First-principles data

Crystal  Symmetry  observed  Theory  Mean atomic volume [Å³/atom]
Sr2NH  R-3m  -  r²SCAN  19.8
Cu(NO₃)₂  #2  Cu(NO3)2 (Pmn21): volume = 12.92 Å³/atom (diffraction)  r²SCAN+rVV10  11.1
wolframite-type ScTaO₄  -  -  GGA-PBEsol  11.6
La3O3(BO3)  Pmn21  -  r²SCAN  18.2
Li₂PbSn  #225  -  GGA-PBE  21.7
CaZn₂O₃  #139  -  rigid-ion Morse (force field)  11.0
WSiC₂  #115  -  PET-OMAD-S (machine-learned potential)  11.6
TiIrP  F-43m  -  GGA-PBE  16.3
Ir₃Sn₂S₂  #166  -  GGA-PBEsol  17.8
ScFe₃C₂  #191  -  r²SCAN  9.8
BaCO3  R3m  BaCO3 (Pnma): volume = 15.19 Å³/atom (diffraction)  r²SCAN  15.0
La₄Ac₂TlIn  #123  -  r²SCAN+rVV10  33.8